Simulation summary

monoclinic Li4Cu3O6 [Cm] was studied in r2SCAN, where its volume equals 10 A^3/atom.

trigonal BaGaBi [P3m1] was studied in r2SCAN+rVV10, where its volume equals 33 A^3/atom.

Nb4NiBi2 [I4/mcm] was studied in r2SCAN, where its volume equals 20 A^3/atom.

Within r2SCAN, Au2AgPdIn2 [C2] is found to have a volume of 18 A^3/atom.

Within PBEsol, trigonal CsTlZn2Sb2 [P-3m1] is found to have a volume of 31 A^3/atom.

hexagonal ZnTe (zinc telluride) [P6_3mc] was studied in PBEsol, where its volume equals 28 A^3/atom. In experiments on ZnTe (F-43m), the volume is 28.08 Å³/atom (diffraction).

rhombohedral TaNi4Al3 [R-3m] was studied in r2SCAN, where its volume equals 12 A^3/atom.

orthorhombic Cs2O (cesium monoxide) [Pnnm] was studied in SCAN, where its volume equals 33 A^3/atom. When Cs2O (R-3m) is measured, the volume is 33.10 Å³/atom (diffraction).

monoclinic C8H8N4O2 [P2_1/c] (at p = 0.5 GPa) was studied in r2SCAN+D3(BJ)-ATM, where its volume equals 9 A^3/atom. Experimentally, C8H8N4O2 (P21/c) at ambient pressure has a volume of 8.95 Å³/atom (100 K, diffraction).

Within BEEF-vdW, monoclinic ordered BaRhSi1.5Ge1.5 [C2] (-0.75% [001] uniaxial strain) is found to have a volume of 21 A^3/atom.

Within r2SCAN+U, rhombohedral MnSi(BO3)2 [R-3] is found to have a volume of 9 A^3/atom.

Within r2SCAN, B1 indium(III) nitride is found to have a volume of 13 A^3/atom. When InN (P63mc) is measured, the volume is 15.39 Å³/atom (diffraction).